HfZr$_2$SiO$_8$ [P$\bar{4}$2m], on the lattice of HfZr2TiO8 by r2SCAN+D3(BJ)-ATM → relative permittivity ε$_r$ (electronic contribution, averaged over directions) 4.606, zero-frequency electronic refractive index (directional average) 2.146, extraordinary minus ordinary refractive index -0.009
intermetallic Zr$_3$Ga$_3$Al [C2/m] by r²SCAN → interband imaginary permittivity ε″ at 3 eV 15, interband imaginary permittivity ε″ at 5 eV 11
zinc gold oxide ZnAu$_2$O$_4$ [I4$_1$/a], n-type carriers by HSE06 with spin–orbit coupling → maximum S²σ/τ at 300 K 21 ×10¹⁰ W/(m K² s), maximum S²σ/τ at 600 K 28 ×10¹⁰ W/(m K² s), maximum S²σ/τ at 900 K 30 ×10¹⁰ W/(m K² s)
In$_2$GaAsSb$_2$ [P$\bar{4}$m2], at 2 GPa by r²SCAN → lowest q = 0 optical phonon frequency ν$_{opt}$ (minus sign if imaginary) 33.28 cm-1
scandium indium nitride ScInN$_2$ [Pmn2$_1$] by LDA → hole conductivity effective mass (directional harmonic mean) 1.099 mₑ
erbium sulfide ErS$_2$ [P4/nmm], p-type carriers by r2SCAN with spin–orbit coupling (remark: The undoped crystal's own electrons and holes change the coefficient by 10 μV/K or more up to 10²⁰ per cm³ at 300 K, up to 10²¹ at 600 K and up to 10²¹ at 900 K, and the second set's often at heavier doping and lower temperature too. Those values hang on the overlap, and on giving electrons and holes the same relaxation time. r2SCAN can close a real gap) → Seebeck coefficient S at T = 300 K and doping concentration 1e+18 cm⁻³ 1 μV K⁻¹, Seebeck coefficient S at T = 300 K and doping concentration 1e+19 cm⁻³ 1 μV K⁻¹, Seebeck coefficient S at T = 300 K and doping concentration 1e+20 cm⁻³ 1 μV K⁻¹, Seebeck coefficient S at T = 300 K and doping concentration 1e+21 cm⁻³ 0 μV K⁻¹
Al3H7S [P3m1] by r2SCAN+rVV10 → magnitude of the S quadrupole coupling constant 3.71 MHz, max. NQR freq. (S) 1.86 MHz
intermetallic MnNi$_3$Ga, slab model of the (110) surface, about 8 Å thick (on the ordered crystal's own axes), with Au for the outermost Ni by LDA → density of states N(E) averaged over approximately E$_F$ ± 0.2 eV 0.712 states/eV per atom, near-E$_F$ spin polarization -1.56 %, highest spin magnetic moment among all atomic sites 3.331 μ_B
strontium yttrium iron oxide Sr$_2$YFeO$_5$ [Cmc2$_1$], at 600 K by r2SCAN+U → intragrain lattice thermal conductivity along a for a grain size of 100 nm 2.6 W/(m·K), b-axis lattice thermal conductivity of a single 100 nm grain 1.6 W/(m·K), κ$_L$ ∥ c (within one 100 nm grain) 1.2 W/(m·K)
trirubidium arsenide (Rb$_3$As) [P6$_3$/mmc], n-type carriers by r2SCAN with spin–orbit coupling (remark: The undoped crystal's own electrons and holes change the coefficient by 10 μV/K or more up to 10¹⁸ per cm³ at 300 K, up to 10¹⁹ at 600 K and up to 10¹⁹ at 900 K, and the second set's often at heavier doping and lower temperature too. Those values hang on the gap, and on giving electrons and holes the same relaxation time. r2SCAN usually makes a gap too narrow. HSE06 gives these bands a gap of 0.39 eV) → maximum S²σ/τ at 300 K 1.5 ×10¹⁰ W/(m K² s), maximum S²σ/τ at 600 K 4.0 ×10¹⁰ W/(m K² s), maximum S²σ/τ at 900 K 7.6 ×10¹⁰ W/(m K² s)
Sc6Ni5Sn [Cmmm] by r²SCAN → density of states at the Fermi level with spin-orbit coupling 0.69 per eV per atom
intermetallic HfPd$_2$Au$_6$, slab model of the (100) surface, about 12 Å thick (on the ordered crystal's own axes), with Hg for the outermost Au by PBEsol → mean distance to the closest neighbouring atom 2.821 Å, thickness between the outermost atoms 11.01 Å, shortest interatomic distance between a substituted site and the remainder of the film 2.852 Å
scandium rhodium germanide ScRh$_4$Ge$_6$ [I$\bar{4}$2m] by r²SCAN (remark: metallic, and in good metals electrons carry most of the heat) → bulk/shear modulus ratio 2.49, longitudinal sound velocity 5.41 km s⁻¹, transverse wave speed c$_T$ 2.77 km s⁻¹, average sound velocity 3.10 km s⁻¹, Θ$_D$ 358 K, κ$_L$,min 0.92 W/(m·K)
intermetallic Zr$_2$PtZn [P4/mmm] by r²SCAN → bare intraband plasma frequency ħω_p 4.68 eV, lowest bare plasma energy over all polarisations 4.40 eV, lowest-energy plasmon 13.64 eV, localised surface plasmon Q factor (−ε$_1$/ε$_2$) for 633 nm light 0.24, α$_s$ (opaque sample) 41 %, luminous transmittance T$_{lum}$ for a 10 nm thin film 26 %
intermetallic La$_2$RhIn$_8$ [P4/mmm] by r²SCAN → volume per atom 25.2 Å³/atom; vs experimental value: volume = 24.77 Å³/atom (293 K, diffraction)
strontium calcium bismuth fluoride Sr$_6$CaBi$_2$F$_{10}$ [I4/mmm] by r2SCAN, from the optical spectrum → conduction-electron plasma energy 3.49 eV
AgCuHgGeS$_4$ [I$\bar{4}$], n-type carriers by HSE06 with spin–orbit coupling → Seebeck coefficient S at T = 900 K and doping concentration 1e+18 cm⁻³ -400 μV K⁻¹, Seebeck coefficient S at T = 900 K and doping concentration 1e+19 cm⁻³ -215 μV K⁻¹, Seebeck coefficient S at T = 900 K and doping concentration 1e+20 cm⁻³ -87 μV K⁻¹
rubidium chromium molybdenum fluoride Rb$_2$Cr$_3$MoF$_{12}$ [C2/m] by r2SCAN+U → site-resolved magnetic moment (Mo) -1.69 μ_B
strontium lanthanum chromium oxide SrLa$_4$Cr$_5$O$_{15}$ [C2/m] by HSE06 → calculated band gap 0.91 eV
Hf2GaAl [Amm2] by r²SCAN → principal component of the electric field gradient at the gallium site 5.90 ×10²¹ V/m², EFG asymmetry parameter η at the Ga site 0.15, magnitude of the Ga quadrupole coupling constant 24.4 MHz, max. NQR freq. (Ga) 12.2 MHz, principal component of the electric field gradient at the aluminum site 1.48 ×10²¹ V/m², EFG asymmetry parameter η at the Al site 0.48
BiGaWO6 [P-31c] by r²SCAN → energy above the convex hull 57 meV/atom, cohesive energy E$_c$ 5.31 eV per atom, calculated density 8.13 g/cm3, energy of formation including the spin-orbit interaction -1.895 eV per atom
monoclinic BiVO$_4$(010)/cubic SrO(100) by r2SCAN+rVV10 → work of interfacial separation 0.94 J m⁻², shortest film–substrate distance 2.37 Å, dipole potential step across the interface 3.12 eV
KDyP$_4$O$_{12}$ [C2/c] by r2SCAN shifted to the HSE06 gap (remark: 4f levels left out) → direct absorption edge (α = 1 μm⁻¹) 8.26 eV, calculated absorption onset relative to the band gap 0.80 eV, direct absorption edge (α = 10 μm⁻¹) 8.95 eV, absorption coefficient at 589 nm from direct transitions 0.00 per μm, theoretical maximum power conversion efficiency of a 0.5 μm thick solar cell from direct absorption 0.0 %
cobalt aluminum chloride CoAlCl$_6$ [C2], 2D slab, 3 layers by HSE06 → calculated minimum direct band gap 3.534 eV
hexagonal molybdenum monophosphide, +3% biaxial strain in the (11-20) plane by PBEsol → lowest q = 0 optical phonon frequency ν$_{opt}$ (minus sign if imaginary) 373.4 cm-1
AlAsTe [Pca2$_1$] by r²SCAN → calculated band gap 0.64 eV
Si8CGe7 [Pm], Ga substituting for Si (site 4 of 8), 6.25% Ga by r2SCAN+SOC → density of states N(E) averaged over approximately E$_F$ ± 0.4 eV 0.125 states/eV per atom
strontium bismuth indium oxide SrBiIn$_2$O$_6$ [R3] by r²SCAN → G 50.1 GPa, E 133 GPa, Poisson ratio (ν) 0.33, calculated density 7.24 g/cm3, hydrostatic bulk modulus 122 GPa, universal anisotropy factor A$_U$ 0.25
potassium promethium samarium oxide K$_3$Pm$_2$SmO$_6$ [C2/m] by r²SCAN (remark: 4f levels left out) → energy above the convex hull 0.0 meV/atom, calculated density 5.23 g/cm3
Sc$_6$Ge$_2$AsTe$_3$ [C2/m] by r²SCAN → reflectivity (450 nm) 39 %, reflectivity (550 nm) 38 %, reflectivity (633 nm) 43 %, reflectivity (650 nm) 44 %
BaZn$_2$Si$_2$O$_7$ [Cmcm], n-type carriers by HSE06 with spin–orbit coupling → Seebeck coefficient S at T = 600 K and doping concentration 1e+18 cm⁻³ -473 μV K⁻¹, Seebeck coefficient S at T = 600 K and doping concentration 1e+19 cm⁻³ -278 μV K⁻¹, Seebeck coefficient S at T = 600 K and doping concentration 1e+20 cm⁻³ -109 μV K⁻¹
CuTi4N3 [P63/mmc] by r²SCAN → bulk resistivity times mean free path along the axis where the product is largest 19.9 ×10⁻¹⁶ Ω m²